Calculations on hexagonal monocalcium aluminate with an estimate of Ce³⁺'s light (r2SCAN+U ΔSCF and a learned potential's force constants, scaled to measurement) yield an estimated Ce³⁺ 5d→4f emission energy of 3.52 eV.
Calculations on Ca$_{3}$GeSi$_{2}$O$_{9}$ (No. 2) with an estimate of Ce³⁺'s light (PBEsol ΔSCF and a learned potential's force constants, scaled to measurement) yield an estimated Ce³⁺ 5d→4f emission energy of 3.39 eV.
With an estimate of Ce³⁺'s light (PBEsol ΔSCF and a learned potential's force constants, scaled to measurement), we obtain for melilite-type Gd$_{2}$Be$_{2}$GeO$_{7}$ an estimated Ce³⁺ 5d→4f emission energy of 3.16 eV.
Calculations on LiBaAl$_{3}$N$_{4}$ (No. 88) with an estimate of Ce³⁺'s light (r2SCAN+U ΔSCF and a learned potential's force constants, scaled to measurement) yield an estimated Ce³⁺ 5d→4f emission energy of 2.18 eV.
With an estimate of Ce³⁺'s light (r2SCAN+U ΔSCF and a learned potential's force constants, scaled to measurement), we obtain for Li$_{4}$Ca$_{3}$Si$_{2}$N$_{6}$ (No. 12) an estimated Ce³⁺ 5d→4f emission energy of 2.09 eV.